{"formula": "BaSc2Si3O10 (P21/m, Z = 2, diffraction)", "source": "experimental", "volume of the unit cell [Å³]": 396}
{"formula": "TlBr (CsCl type, Pm-3m, Z = 1)", "source": "experimental", "volume of the unit cell [Å³]": 63}
{"formula": "NpAs (Fm-3m, 8 atoms per cell, 300 K)", "source": "experimental", "volume of the unit cell [Å³]": 199}
{"formula": "KClO4 (HO5 type (cubic), F-43m, Z = 4, 598 K)", "source": "experimental", "volume of the unit cell [Å³]": 420}
{"formula": "CsVP2O7 (P21/c, Z = 4, diffraction)", "source": "experimental", "volume of the unit cell [Å³]": 621}
{"formula": "Li2BeF4 (R-3, hexagonal axes, 126 atoms per cell, X-ray diffraction)", "source": "experimental", "volume of the unit cell [Å³]": 1360}
{"formula": "FeSbRh2 (I4/mmm, Z = 2)", "source": "experimental", "volume of the unit cell [Å³]": 115}
{"formula": "Cs3MnBr5 (I4/mcm, Z = 4, single crystal, 297 K, single-crystal X-ray diffraction)", "source": "experimental", "volume of the unit cell [Å³]": 1440}
{"formula": "Ta3Sb (A15, Pm-3n, Z = 2)", "source": "experimental", "volume of the unit cell [Å³]": 146}
{"formula": "CaCrF5 (C2/c, Z = 4, diffraction)", "source": "experimental", "volume of the unit cell [Å³]": 395}
{"formula": "CrB4 (Pnnm, Z = 2, single crystal, single-crystal X-ray diffraction)", "source": "experimental", "volume of the unit cell [Å³]": 75}
{"formula": "RbLaS2 (α-NaFeO2 type, R-3m, hexagonal axes, 12 atoms per cell, X-ray diffraction)", "source": "experimental", "volume of the unit cell [Å³]": 365}